When BaPtCuGa5 in Imm2 is calculated with DFT (r2SCAN), the modulus of rigidity (G) is 38.8 GPa, the modulus of elasticity in tension is 98.2 GPa, the transverse contraction ratio is 0.27, the calculated density is 8.01 g/cc, the bulk modulus B is 69.0 GPa and the universal elastic anisotropy index is 0.29.
We ran r2SCAN with HSE06 band edges on the Co_{Al} defect in Ca3AlP3 in Pnma and found that its (+2/+1) charge transition level above the VBM is 0.03 eV, its (+2/+1) charge transition level below the CBM is 1.53 eV, its (+1/0) charge transition level above the VBM is 0.19 eV, its (+1/0) charge transition level below the CBM is 1.37 eV, its (0/-1) charge transition level above the VBM is 0.58 eV and its (0/-1) charge transition level below the CBM is 0.98 eV.
When unstrained SiO2 (P42/mnm) is measured, the highest zone-centre phonon is 966.2 cm⁻¹ (Raman). When beta-cristobalite SiO2 in I-42d (+3% shear strain between [110] and [001]) is calculated with hybrid DFT (HSE06) (remark: without LO-TO splitting), the ω_max(Γ) is 1163 cm⁻¹.
We ran at 0 K, r2SCAN on NaTh2Si6N11 in P4bm and found that its largest component of the clamped Pockels tensor is 4.00 pm/V, its largest n³r at constant strain is 44.0 pm/V and its clamped (n³r/ε)_max with ε along the field is 3.07 pm/V.
We ran DFT (r2SCAN) on AgAu2Cd4 in R-3m and found that its ηQ(Ag) is 0.00.
We ran DFT (r2SCAN) on FeAuNi in I4mm and found that its heat of formation is 0.06 eV atom⁻¹.
We ran DFT (r2SCAN) on Ag4Au2TaNbS8 in P-4m2 and found that its ⟨ε∞⟩ is 5.108 and its directionally averaged long-wavelength refractive index is 2.260.
We ran r2SCAN+SOC on Fe2PdPt8 in C2/m and found that its theoretical (BH)_max is 92 kJ/m³ and its magnetic polarization J (spin only) is 0.68 T.